DFT results

Within DFT (PBEsol), B2 YAu is found to have an average linear thermal expansion coefficient at 300 K of 13.59 ppm/°C, a Grüneisen coefficient at a temperature of 300 K of 2.118, a C_P(T = 300 K) of 51.16 J/(mol K) and an entropy (298.15 K) of 101.58 J/(mol K).
Within DFT-LDA, zinc-blende beryllium telluride (BeTe) is found to have an average linear thermal expansion coefficient at 300 K of 7.052 ppm/°C, a Grüneisen coefficient at a temperature of 300 K of 0.870, a C_P(T = 300 K) of 40.86 J/(mol K) and an entropy (298.15 K) of 51.60 J/(mol K). Experimentally, BeTe (F-43m) has a linear thermal expansion coefficient of 7.66 10⁻⁶/K (300 K, handbook value).
B6Sb5As (Cm) was studied in PET-OMAD-S (machine-learned potential), where its average linear thermal expansion coefficient at 300 K equals 4.428 ppm/°C, its Grüneisen coefficient at a temperature of 300 K equals 0.765, its C_P(T = 300 K) equals 224.9 J/(mol K) and its entropy (298.15 K) equals 251.2 J/(mol K).
CsCl-type cesium bromide (CsBr) (#221) was studied in PET-OMAD-S (machine-learned potential), where its average linear thermal expansion coefficient at 300 K equals 52.04 ppm/°C, its Grüneisen coefficient at a temperature of 300 K equals 2.231, its C_P(T = 300 K) equals 54.70 J/(mol K) and its entropy (298.15 K) equals 115.16 J/(mol K). As measured, CsBr (Pm-3m) has a linear thermal expansion coefficient of 48 10⁻⁶/K (cubic, single crystal), a Grüneisen parameter of 1.956 (CsCl structure, 300 K), a heat capacity of 51.8 J/(mol K) (298 K) and a standard entropy of 113 J/(mol K) (298 K).
Within DFT (PBEsol), B2 YCu is found to have an average linear thermal expansion coefficient at 300 K of 12.91 ppm/°C, a Grüneisen coefficient at a temperature of 300 K of 1.466, a C_P(T = 300 K) of 50.36 J/(mol K) and an entropy (298.15 K) of 86.08 J/(mol K).
Within DFT (PBEsol), AlB3As4 (P-43m) is found to have an average linear thermal expansion coefficient at 300 K of 4.545 ppm/°C, a Grüneisen coefficient at a temperature of 300 K of 0.773, a C_P(T = 300 K) of 153.44 J/(mol K) and an entropy (298.15 K) of 156.48 J/(mol K).
Nb (Im-3m) (at 1.5 GPa) was studied in PET-OMAD-S (machine-learned potential), where its average linear thermal expansion coefficient at 300 K equals 8.282 ppm/°C, its Grüneisen coefficient at a temperature of 300 K equals 1.651, its C_P(T = 300 K) equals 24.27 J/(mol K) and its entropy (298.15 K) equals 36.94 J/(mol K). Experimentally, Nb (Im-3m) at ambient pressure has a linear thermal expansion coefficient of 7.4 10⁻⁶/K (293 to 473 K), a Grüneisen parameter of 1.68 and a heat capacity of 24.5 J/(mol K) (298 K). Experimentally, Nb (bcc, Im-3m) at ambient pressure has a standard entropy of 36.4 J/(mol K) (298.15 K).
rock-salt yttrium monosulfide (YS) (at 1.5 GPa) was studied in PET-OMAD-S (machine-learned potential), where its average linear thermal expansion coefficient at 300 K equals 10.42 ppm/°C, its Grüneisen coefficient at a temperature of 300 K equals 1.722, its C_P(T = 300 K) equals 46.10 J/(mol K) and its entropy (298.15 K) equals 58.38 J/(mol K).
Within DFT (PBEsol), rock-salt tin telluride (SnTe) (#225) is found to have an average linear thermal expansion coefficient at 300 K of 18.71 ppm/°C, a Grüneisen coefficient at a temperature of 300 K of 2.104, a C_P(T = 300 K) of 50.96 J/(mol K) and an entropy (298.15 K) of 100.28 J/(mol K). In experiments on it, the linear thermal expansion coefficient is 20.8 10⁻⁶/K (300 K), the heat capacity is 12.422 cal/(mol K) (298 K) and the standard entropy is 101 J/(mol K) (298 K).
B2 MgAg (Pm-3m) was studied in DFT (PBEsol), where its average linear thermal expansion coefficient at 300 K equals 20.67 ppm/°C, its Grüneisen coefficient at a temperature of 300 K equals 2.021, its C_P(T = 300 K) equals 49.44 J/(mol K) and its entropy (298.15 K) equals 75.78 J/(mol K). Measurements on it find a linear thermal expansion coefficient of 21 10⁻⁶/K (293 K) and a heat capacity of 48.8 J/(mol K) (290 to 373 K, mean over 17-100 C).
B2 HfRu was studied in DFT (PBEsol), where its average linear thermal expansion coefficient at 300 K equals 6.196 ppm/°C, its Grüneisen coefficient at a temperature of 300 K equals 1.666, its C_P(T = 300 K) equals 48.24 J/(mol K) and its entropy (298.15 K) equals 67.70 J/(mol K).
Within PET-OMAD-S (machine-learned potential), NbP2 (C2/m) is found to have an average linear thermal expansion coefficient at 300 K of 5.179 ppm/°C, a Grüneisen coefficient at a temperature of 300 K of 0.969, a C_P(T = 300 K) of 65.34 J/(mol K) and an entropy (298.15 K) of 66.63 J/(mol K).